DFT results

crystal  symmetry  theory  result  measured
Cs2Sn2As2Se  C2/m  r²SCAN+rVV10  distance between the nearest tin and arsenic atoms 2.70 Å; distance between the nearest tin and selenium atoms 2.74 Å; distance between the nearest cesium and selenium atoms 3.50 Å  -
monoclinic KEuGe2O6  C2/c, #15  r²SCAN  V/N 14.9 Å^3/atom  volume 14.78 Å³/atom (293 K, diffraction)
trigonal Ni2ZnIn2  P-3m1, #164  r²SCAN  electronic DOS at the Fermi energy 0.38 per eV per atom  -
trigonal PdCo2PtSn2  P3m1, #156  r²SCAN  net spin moment 0.50 μB per atom  -